At the PET-MAD, harmonic, at constant volume, on a structure that the potential relaxed and DFT didn't level, trigonal Sn₂W₃ [P3̄m1] shows a harmonic heat capacity at 298 K by a learned potential of 119.5 J/(mol K). According to r²SCAN, Pd2CuAl3 [P4/mmm] has a convex hull distance ΔE_hull of 25 meV per atom, an atomization energy per atom of 4.49 eV/atom, an electronic DOS g(EF) of 0.26 per eV per atom, a γ_bare of 3.72 mJ/(mol K²) and a density of 7.17 g/cm³. At the r²SCAN level, tetragonal Al₅Ni₂Zr [I4/mmm] shows a S_vib(50 K) of 7.2 J/(mol K), a S_vib(100 K) of 41.6 J/(mol K), a S_vib(200 K) of 125.6 J/(mol K), a S_vib(298 K) of 192.0 J/(mol K), a S_vib(600 K) of 322.4 J/(mol K) and a S_vib(1000 K) of 422.4 J/(mol K). According to r²SCAN, tetragonal In₁₉Mg [P4/mmm] has an atomization energy per atom of 2.38 eV/atom, an electronic DOS g(EF) of 0.41 per eV per atom, a γ_bare of 19.4 mJ/(mol K²) and a density of 7.07 g/cm³. At the PET-MAD, harmonic, at constant volume, on a structure that the potential relaxed and DFT didn't level, trigonal GeHfIn₂Te₆ [P3̄] shows a harmonic heat capacity at 298 K by a learned potential of 242 J/(mol K). According to PBEsol+DMFT at 600 K with a fixed double counting, paramagnetic, C16 NiZr₂ has a DMFT bandgap Eg in the PM phase of 0.0 eV, a ratio of the DMFT effective mass to the band mass of 1.04, a DMFT Sommerfeld coefficient Cel/T per formula unit of 7.7 mJ/(mol K²), a highest DMFT-calculated instantaneous local moment along the quantization axis of 1.04 μB and a largest long-time local moment (z component, paramagnetic DMFT) of 0.03 μB. Experimentally, it has a band gap of 0 eV (a metal, no gap) and a Sommerfeld coefficient of 14.55 mJ/(mol K²) (CuAl2 type). At the PBEsol+DMFT level, trigonal Pt₂S₆V [P3̄m1] (at 8 GPa) shows a coefficient of the T-linear term in the electronic heat capacity of 33.975 mJ/(mol K²). At the r²SCAN+rVV10 level, TeSe2 [C2] shows a S_vib(50 K) of 25.2 J/(mol K), a S_vib(100 K) of 58.5 J/(mol K), a S_vib(200 K) of 103.5 J/(mol K), a S_vib(298 K) of 132.0 J/(mol K), a S_vib(600 K) of 183.3 J/(mol K) and a S_vib(1000 K) of 221.4 J/(mol K). According to PBEsol+DMFT at 600 K with a fixed double counting, tetragonal AlTi₂V₅ [P4/mmm] has a share of the density of states projected onto magnetic ions at the poorer gap edge in dynamical mean-field theory (0 if there is no gap or a wide band sets it) of 0.00 % and an electronic heat capacity coefficient by DMFT of 54.4 mJ/(mol K²). At the r²SCAN level, orthorhombic In₂PdZr [Cmcm] shows a convex hull distance ΔE_hull of 81 meV per atom, an atomization energy per atom of 4.13 eV/atom, an electronic DOS g(EF) of 0.61 per eV per atom, a γ_bare of 5.72 mJ/(mol K²) and a density of 8.74 g/cm³. At the r²SCAN level, monoclinic Ga₂MnS₄ [C2/c] shows a CV,m at 50 K of 41.3 J/(mol K), a CV,m at 100 K of 90.3 J/(mol K), a CV,m at 200 K of 140.0 J/(mol K), a CV,m at 298 K of 156.8 J/(mol K), a CV,m at 600 K of 170.1 J/(mol K) and a CV,m at 1000 K of 172.9 J/(mol K). At the r²SCAN level, monoclinic Au₂BaCa₄ [P2₁/m] shows a convex hull distance ΔE_hull of 60 meV per atom, an atomization energy per atom of 2.96 eV/atom, an electronic DOS g(EF) of 0.87 per eV per atom, a γ_bare of 14.35 mJ/(mol K²), a density of 4.84 g/cm³ and a formation energy per atom including spin-orbit coupling of -0.511 eV/atom. At the PBEsol+DMFT level, cubic CsH₆RuTl [F4̄3m] shows a coefficient of the T-linear term in the electronic heat capacity of 13.707 mJ/(mol K²). According to PBEsol, MgMoIr2 [P4/mmm] has a lowest zone-center optical phonon frequency (negative if imaginary) of 109.8 1/cm, a mean linear thermal expansivity at 300 K of 8.554 ppm/°C, a mode-averaged Grüneisen parameter at T = 300 K of 2.006, an isobaric heat capacity at 300 K of 95.56 J/(mol K) and an entropy (298.15 K) of 125.64 J/(mol K). At the r²SCAN level, NaCl-type InTe shows a mean linear thermal expansivity at 300 K of 22.19 ppm/°C, a mode-averaged Grüneisen parameter at T = 300 K of 2.244, an isobaric heat capacity at 300 K of 52.08 J/(mol K) and an entropy (298.15 K) of 101.14 J/(mol K). As measured, InTe (I4/mcm) has a heat capacity of 50.68 J/(mol K) (298.15 K, adiabatic calorimetry) and a standard entropy of 25.26 cal/(mol K) (298 K). At the r²SCAN level, beta′-NbRu shows a convex hull distance ΔE_hull of 94 meV per atom, an atomization energy per atom of 6.58 eV/atom, an electronic DOS g(EF) of 1.14 per eV per atom, a γ_bare of 5.38 mJ/(mol K²) and a density of 10.19 g/cm³. At the r²SCAN+U level, tetragonal Cr₂O₆Sr₃ [I4/mmm] shows a CV,m at 50 K of 36 J/(mol K), a CV,m at 100 K of 106 J/(mol K), a CV,m at 200 K of 188 J/(mol K), a CV,m at 298 K of 226 J/(mol K), a CV,m at 600 K of 260 J/(mol K) and a CV,m at 1000 K of 268 J/(mol K). According to PBEsol+DMFT, Mn2Fe3Al4 [P-3m1] has a coefficient of the T-linear term in the electronic heat capacity of 96.57 mJ/(mol K²). According to r²SCAN, trigonal FeP₈W [P3̄1c] has a convex hull distance ΔE_hull of 66 meV per atom, an atomization energy per atom of 4.23 eV/atom, an electronic DOS g(EF) of 0.16 per eV per atom, a γ_bare of 3.8 mJ/(mol K²), a density of 5.63 g/cm³ and a formation energy per atom including spin-orbit coupling of -0.256 eV/atom. According to r²SCAN, tetragonal AuFe₂V₂ [P4/mbm] has a convex hull distance ΔE_hull of 226 meV per atom, an atomization energy per atom of 4.33 eV/atom, an electronic DOS g(EF) of 0.68 per eV per atom, a γ_bare of 8.00 mJ/(mol K²), a density of 9.97 g/cm³ and a formation energy per atom including spin-orbit coupling of 0.077 eV/atom. According to r²SCAN, orthorhombic Al₄AuCa [Cmcm] has a convex hull distance ΔE_hull of 56 meV per atom, an atomization energy per atom of 3.71 eV/atom, an electronic DOS g(EF) of 0.24 per eV per atom, a γ_bare of 3.42 mJ/(mol K²), a density of 4.98 g/cm³ and a formation energy per atom including spin-orbit coupling of -0.416 eV/atom. According to r²SCAN, tetragonal InLa₂Pd₃Sn₄ [P4̄m2] has a convex hull distance ΔE_hull of 27 meV per atom, an atomization energy per atom of 4.34 eV/atom, an electronic DOS g(EF) of 0.36 per eV per atom, a γ_bare of 8.5 mJ/(mol K²), a density of 8.34 g/cm³ and a formation energy per atom including spin-orbit coupling of -0.780 eV/atom. According to PBEsol+DMFT, tetragonal Au₂RhZn₃ [P4/mmm] has a coefficient of the T-linear term in the electronic heat capacity of 3.606 mJ/(mol K²). According to PBEsol+DMFT, orthorhombic NiOZr₃ [Cmcm] (biaxial ε∥ = -2%, (001) plane) has a coefficient of the T-linear term in the electronic heat capacity of 8.105 mJ/(mol K²).